NiVKAs₂ (I4̄m2) | HSE06 | maximum absolute site-projected moment within V spheres: 1.18 μ_B
NbFe₃Ba₃Si₂O₁₄ (P321), temp. 300 K | r2SCAN+U | lattice thermal conductivity (κ_l) along [100]: 1.7 W/(m·K) | lattice contribution to the b-axis thermal conductivity: 1.7 W/(m·K) | κ_lat (c axis): 2.7 W/(m·K)
(001)-oriented SnMg₇ surface (I4/mmm), terminated by 2 Mg, with MgSn beneath | r2SCAN | WF: 3.9 eV
BeNaKF₄ (P2₁/m) | r2SCAN | m_h* along b: 3.0 m_0 | m*_h,a: 5.1 m_0
Sc2Ge3Te6 (Cm), As substituting for Te (site 3 of 6), 1 in 18 | r2SCAN+rVV10 | lattice parameter a: 7.051 Å | lattice constant b: 4.071 Å | unit-cell parameter c: 21.86 Å | average nearest-neighbor distance at the 3-coordinate dopant site: 2.601 Å | ΔV/V (per-atom volumes): -1.029 %
WCoGdNaO₆ (P2₁) | r2SCAN+U and HSE06 (remark: signs depend on the cell's orientation) | piezoelectric coefficient e34: 0.49 C m⁻² | piezoelectric coefficient e36: 0.03 C m⁻²
Cd₄Se₃S (Pmn2₁) | r2SCAN and r2SCAN+rVV10 | ε_inf: 6.12 | lattice contribution to the permittivity ε_latt: 3.30 | n: 2.47 | optical birefringence: 0.017 | sub-gap reflectivity R: 0.180 | electronic part of the polarisability (α_el): 33.1 Å³ per formula unit [observed: CdSe0.75S0.25 (alloy, P63mc): refractive index 2.38 (film, transmission)]
(100)-oriented NiPt₂W surface (I4/mmm), film thickness 5.7 Å | MACE-MPA-0 (machine-learned potential) | surface formation energy: 2.3 J/m2